Calculated properties

r2SCAN+D3(BJ)-ATM gives BeAg2GeS4 (space group I-4) (remark: doubtful: it includes the strain energy of another functional's geometry) a formation energy from the elements of -0.59 eV/atom.

r2SCAN gives Sc(H2PO4)3 (space group R3c) an average self-force constant of Sc of 295 N/m, an average self-force constant of H of 253 N/m, an average self-force constant of P of 1078 N/m and an average self-force constant of O of 441 N/m.

r2SCAN gives NaYb2F7 (space group Cmm2) an average Bader charge of Na of 0.92 e, an average Bader charge of Yb of 2.36 e and an average Bader charge of F of -0.81 e.

r2SCAN predicts that Ca4Au3Sn (space group R-3m) has a PDOS(E_F) of calcium 3d orbitals per eV per atom of Ca of 0.34, a PDOS(E_F) of gold 5d orbitals per eV per atom of Au of 0.033, a PDOS(E_F) of tin 5s orbitals per eV per atom of Sn of 0.030 and a PDOS(E_F) of tin 5p orbitals per eV per atom of Sn of 0.18.

r2SCAN + SOC predicts that Bi4VTe7 (space group P-3m1) has a V orbital magnetic moment (spin quantization axis along c) of -0.008 μ_B.

r2SCAN+rVV10 with HSE06 band edges gives Dy on Zn's site in ZnAs2O4 (space group P21/c) (in the growth that favours it most) a defect formation enthalpy with the Fermi energy at midgap of 1.51 eV.

r2SCAN predicts that Sr3Ni2Ga9 (space group Immm) has a reflectance (λ = 450 nm) of 51 %, a reflectance (λ = 550 nm) of 56 %, a reflectance (λ = 633 nm) of 54 % and a reflectance (λ = 650 nm) of 54 %.

MACE-MPA-0 (machine-learned potential) predicts that CrPt6Al (space group P4/mmm) has a lowest zone-center optical phonon frequency (negative if imaginary) of 72.94 cm-1.

HSE06 gives MgPtTeO6 (space group P-31c) an ε_∞ of 4.28, a refractive index of 2.07, a Δn of 0.398, a normal-incidence reflectance below the band gap of 0.121 and an electronic polarisability of 12.7 Å³ per formula unit.

r2SCAN+rVV10 shifted to the HSE06 gap gives C11H12O5S (space group P-1) a direct absorption onset at α = 1 μm⁻¹ of 4.31 eV, a theoretical absorption threshold measured from the band-gap energy of 0.20 eV, a direct absorption onset at α = 10 μm⁻¹ of 4.70 eV, a direct-transition absorption coefficient α(589 nm) of 0.00 per μm and a photovoltaic efficiency limit of a 0.5 μm film from direct optical transitions of 0.0 %.

r2SCAN gives ZrSnO4 (space group I41/a) an energy above the convex hull of 82 meV/atom, a cohesive energy of 6.11 eV/atom, a mass density of 6.62 g/cm^3 and a DFT+SOC formation energy of -2.720 eV/atom.

PBEsol gives CrRu2Ir6 (space group C2/m) a θ_D from elastic constants of 448.4 K.

r2SCAN gives Ta3V3Sb2 (space group R32) a 5d orbital population per Ta atom (occupied states) of 4.3, a centroid of the occupied Ta 5d PDOS (E_F = 0) of -2.14 eV, a 3d orbital population per V atom (occupied states) of 4.0, a centroid of the occupied V 3d PDOS (E_F = 0) of -1.45 eV, a 5s orbital population per Sb atom (occupied states) of 1.4 and a centroid of the occupied Sb 5s PDOS (E_F = 0) of -11.01 eV.

r2SCAN gives Ti2WB6 (space group P6/mmm) a DOS(E_F) (with SOC) of 0.27 per eV per atom and a cohesive energy per atom with spin-orbit coupling (SOC) of 6.81 eV/atom.

r2SCAN predicts that spinel CdIn2O4 (space group Fd-3m) (at 300 K) has a median mean free path of heat carriers of 170 nm, a median group velocity of heat-carrying phonons of 2.5 km s⁻¹ and a median relaxation time τ of the heat carriers of 50 ps.

r2SCAN predicts that Cu2MnCr3S8 (space group Pmna) has a local magnetic moment on Cu of -0.17 μ_B and a local magnetic moment on Mn of 3.20 μ_B.

r2SCAN + SOC gives electrons in SrNi2S4 (space group P21/m) (remark: The undoped crystal's own electrons and holes change the coefficient by 10 μV/K or more up to 10¹⁸ per cm³ at 600 K and up to 10¹⁹ at 900 K, and the second set's often at heavier doping and lower temperature too. Those values hang on the gap, and on giving electrons and holes the same relaxation time. r2SCAN usually makes a gap too narrow) a thermopower S with 1e+18 carriers/cm³ at 600 K of -544 μV K⁻¹, a thermopower S with 1e+19 carriers/cm³ at 600 K of -396 μV K⁻¹, a thermopower S with 1e+20 carriers/cm³ at 600 K of -205 μV K⁻¹ and a thermopower S with 1e+21 carriers/cm³ at 600 K of -58 μV K⁻¹.

optB86b-vdW predicts that Th3P4-type La3Se4 has an a-axis length of 9.030 Å. Experiment gives it a = 9.048 Å (diffraction).

r2SCAN shifted to the HSE06 gap gives Li2CaMgCl6 (space group R3) a static index of refraction (electronic only) of 1.70, an ε_∞ of 2.89, an index of refraction at 589 nm of 1.72, a birefringence in the long-wavelength limit of 0.003, a Δn at 589 nm of 0.003 and an Abbe value of 48.

r2SCAN predicts that Li2LaCu4 (space group I4/mmm) has an atomic volume of 16.0 Å3/atom.

r2SCAN gives CuAu-ordered GaAlN2 (remark: signs depend on the cell's orientation) a d31 coefficient for second-harmonic generation of -2.19 pm/V.

HSE06 predicts that Ag3InF6 (space group R-3c) has a theoretical min. direct gap of 2.85 eV and a bandgap calculated with spin–orbit coupling (SOC) of 2.76 eV.

r2SCAN gives AuGe (space group Fddd) a reflectance (λ = 450 nm) of 77 %, a reflectance (λ = 550 nm) of 78 %, a reflectance (λ = 633 nm) of 78 % and a reflectance (λ = 650 nm) of 79 %.

r2SCAN gives K2ZrO3 (space group Pnma) a single-axis rms displacement u_rms (K, 298 K) of 0.131 Å, a single-axis rms displacement u_rms (Zr, 298 K) of 0.084 Å and a single-axis rms displacement u_rms (O, 298 K) of 0.120 Å.

r2SCAN+rVV10 gives W2SeS3 (space group Pm) a square root of the a-axis mean-square displacement of W at 298 K of 0.056 Å, a root mean square displacement (RMSD) of W along the crystallographic b axis at 298 K of 0.056 Å, a root mean square atomic displacement (W, ∥ c, 298 K) of 0.072 Å, a square root of the a-axis mean-square displacement of Se at 298 K of 0.069 Å, a root mean square displacement (RMSD) of Se along the crystallographic b axis at 298 K of 0.068 Å and a root mean square atomic displacement (Se, ∥ c, 298 K) of 0.077 Å.

LDA gives L21 MgNi2Sb a bulk modulus B_0 of 140 GPa.

r2SCAN gives Ca3Ag3Au2 (space group P-62m) a spectral width of the hyperbolic regime of 0.00 eV and an average interband contribution to Im(ε) in the 800–2500 nm range of 32.

r2SCAN with HSE06 band edges gives H_i in fergusonite YNbO4 (remark: further charges may be stable) a 0–0 transition energy for hole capture starting from charge state -1 of 3.78 eV, a lattice relaxation energy for hole capture by the -1 charge state of 2.45 eV, a luminescence peak if a centre of charge -1 captures a hole radiatively of 1.33 eV and a FWHM at 300 K of the luminescence from hole capture by a centre of charge -1 of 0.94 eV.

r2SCAN predicts that S_N–H_i in BN (space group F-43m) has a complex binding energy for S_N^• + H_i′ ⇌ (S_N-H_i)^× (positive if bound) of 1.56 eV.

AM05 predicts that delta′-NbN (space group P63/mmc) has a DOS near E_F (about ±0.4 eV) of 0.222 states/eV per atom.

r2SCAN predicts that the (10-11) BiInO2 surface (space group P63/mmc) has a surface energy γ of 0.76 J m-2.

r2SCAN predicts that Ca2YbRuO6 (space group P21/c) (at 600 K) has a lattice contribution to the thermal conductivity of 2.1 W/m-K, a κ_L (isotopically pure) of 2.1 W/m-K, a lattice thermal conductivity at a crystallite size of 100 nm of 1.8 W/m-K, a phonon thermal diffusivity of 0.68 mm²/s, a constant-volume heat capacity of 3.12 MJ/(m³ K) and a mode-heat-capacity-weighted average anharmonic linewidth as a percentage of frequency of 5.3.